B2 nickel monoaluminide(111) surface, top layer half a layer of Ni, then Al | r2SCAN | electron work function 4.49 eV [measured: NiAl (Pm-3m): work function = 4.8 eV (single crystal, (110) face)]
HfPt2S6 (R-3), sheet, 3-layer-thick film | rVV10 | orientationally averaged effective hole mass (harmonic average) 0.860 m_e
HfNbC2 (R-3m) | r2SCAN | density 10.38 g/cm^3 | E_compound − E_competing phases -5 meV/atom | cohesive energy (E_coh) 7.90 eV per atom | DOS at EF 0.31 per eV per atom
SrCa2P2 (P-3m1), point defect S_P | HSE06 | (+1/0) thermodynamic transition level above the valence band edge 2.26 eV | (+1/0) thermodynamic transition level below the conduction band edge 0.06 eV
CaPS3, point defect Ge_P in a sheet, 1/6 substitution | r2SCAN (remark: doubtful: the cell's symmetry or starting geometry may have kept it from a lower structure) | valence band maximum below the vacuum level 7.09 eV
K2NaUF6 (Fm-3m) | PBEsol+SOC | maximum atom-resolved spin moment 2.339 μB | max. abs. orbital moment on a single atom 3.727 μB
zinc-blende mercury selenide (F-43m) | r2SCAN+rVV10 | ε′(633 nm) 10 | dielectric loss factor ε″ at 633 nm wavelength 5.9
Y2Ni2Sn (Immm) | r2SCAN | dimensionless electron–phonon coupling (EPC) strength λ 0.41 | partial λ of the lowest three phonon branches relative to λ_tot 42 % | superconducting critical temperature Tc 0.26 K | anisotropic superconducting transition temperature 0.39 K | McMillan superconducting critical temperature 0.30 K | critical temperature Tc estimated with the Allen–Dynes equation 0.31 K
Sc5Rh2In4 (Pbam), point defect Vac_Sc^0, Wyckoff position 2a at (0, 0, 0), Sc-rich limit | r2SCAN | defect formation energy without geometry optimisation 1.82 eV | change in total magnetic moment 0.0 μB
beta-gallium(III) oxide (C2/m), C_O–Mg_Ga | HSE06 (remark: the host may rearrange around C_O–Mg_Ga(+3)) | magnetic moment (q = +3) 0 μB
VCu6Zn5 (Cmmm) | r2SCAN | net magnetic moment μ 0.00 Bohr magnetons per atom
Y4Au3Al (Pmm2) | r2SCAN | abs. cross section per particle volume (small sphere in water, 400–700 nm) 31 μm²/μm³ | abs. cross section per particle volume (small sphere in water, 700–1350 nm) 5.6 μm²/μm³
C9H4Cl3IO (P-1) | r2SCAN+rVV10 | elastic stiffness C45 1.2 GPa | elastic stiffness C46 -3.6 GPa | elastic stiffness C56 -0.8 GPa
Na3In2RhO6 (C2/m) | HSE06 | calculated band gap 3.21 eV
Sc3Pd2Mg (P4/mmm), in the Sc3Pd2Zn lattice | rev-vdW-DF2 (remark: doubtful: the average over energy may be far from the value at the Fermi level itself, and can even change the other way) | N(E) within ~0.2 eV of EF 0.681 states/eV per atom
HfPd2Cu (P4/mmm) | r2SCAN | Drude plasma frequency 4.99 eV | root-mean-square Fermi velocity 7.21 ×10⁵ m/s | ρλ 14.5 ×10⁻¹⁶ Ω m² | ωp,min 4.04 eV | maximum plasma frequency 5.40 eV | ρλ along the most favorable axis 12.2 ×10⁻¹⁶ Ω m²
PrRuSi2 (P21/m) | r2SCAN | pressure derivative of the highest mode frequency 5.0 cm-1/GPa | Grüneisen parameter of the highest-frequency mode 1.53 | smallest Gruneisen parameter of phonon modes at 50 cm-1 and above 0.83 | B 130 GPa
Mg2VN3 (C2/c) | r2SCAN with spin–orbit coupling | hole-band spin splitting 0.00 meV | k-linear spin-splitting coefficient of the valence band 0.00 eV Å | conduction-band spin splitting 0.00 meV | linear spin-splitting coefficient of the conduction band 0.00 eV Å
Nb2CrRh (P4/mmm) | r2SCAN | intensity reflection coefficient at 450 nm 55 % | intensity reflection coefficient at 550 nm 61 % | intensity reflection coefficient at 633 nm 65 % | intensity reflection coefficient at 650 nm 64 %
Sc3Hf2N4 (C2/m) | Ziman's formula (on r2SCAN's electron-phonon coupling, with PBEsol's spin-orbit correction) | phonon-limited TCR at 300 K (r2SCAN, including any SOC correction) 0.446 % per K
La5Si3P (P63/mcm) | r2SCAN | solar energy absorption of an opaque layer 54 % | visible transmittance T_vis at a film thickness of 10 nm 27 % | spectral width of the hyperbolic regime 0.00 eV | mean imaginary dielectric constant ε₂ due to interband transitions at wavelengths of 800 to 2500 nm 23
SeO2 (P212121) | r2SCAN and r2SCAN+rVV10 (remark: signs depend on the cell's orientation) | optical-phonon contribution to the Pockels tensor element r63 6.45 pm/V | optical-phonon contribution to the Pockels tensor element r41 6.09 pm/V | optical-phonon contribution to the Pockels tensor element r52 2.11 pm/V
CuSe3Br (Pmna) | PBE0 | bulk elastic modulus 18 GPa
ordered Mg0.5Cd0.5O (Cm) | r2SCAN | conduction-band effective mass along the [101] axis 0.30 m_e | conduction-band effective mass normal to that direction 0.27 m_e
Ta2Ni2GeSi (Pmc21) | r2SCAN | bulk elastic modulus 227 GPa
Mg2TiRh4In (P4/mmm), neutral In vacancy, 32-atom cell, from the pure elements | HSE06 (remark: doubtful: it includes the strain energy of another functional's geometry) | defect formation energy 4.26 eV
CaGa2S4 (Fddd) | r2SCAN | Ga–S nearest-neighbor distance 2.25 Å | Ca–S nearest-neighbor distance 3.00 Å
MnV3Se8 (P63mc) | r2SCAN | net magnetic moment μ 0.51 Bohr magnetons per atom
TiPtCu2 (P21/m) | r2SCAN | Ti–Pt nearest-neighbor distance 2.52 Å | NN Cu–Cu separation 2.58 Å
La2NiAuC (P4/mmm) | r2SCAN | bare Drude plasma energy 4.39 eV | smallest principal Drude plasma energy ħω_p 3.94 eV | first (lowest) plasmon energy 10.35 eV | plasmonic quality factor −ε1/ε2 at 633 nm 0.14 | solar energy absorption of an opaque layer 44 % | visible transmittance T_vis at a film thickness of 10 nm 34 %
La2NCl3 (Ibam), electrons | r2SCAN with spin–orbit coupling | 300 K Seebeck coefficient when doped to 1e+18 carriers per cubic centimeter -601 μV K⁻¹ | 300 K Seebeck coefficient when doped to 1e+19 carriers per cubic centimeter -404 μV K⁻¹ | 300 K Seebeck coefficient when doped to 1e+20 carriers per cubic centimeter -223 μV K⁻¹ | 300 K Seebeck coefficient when doped to 1e+21 carriers per cubic centimeter -95 μV K⁻¹
ottemannite tin sesquisulfide | vdW-DF3-opt2 | mean atomic volume 23.4 A^3/atom [measured: volume = 23.34 Å³/atom (diffraction)]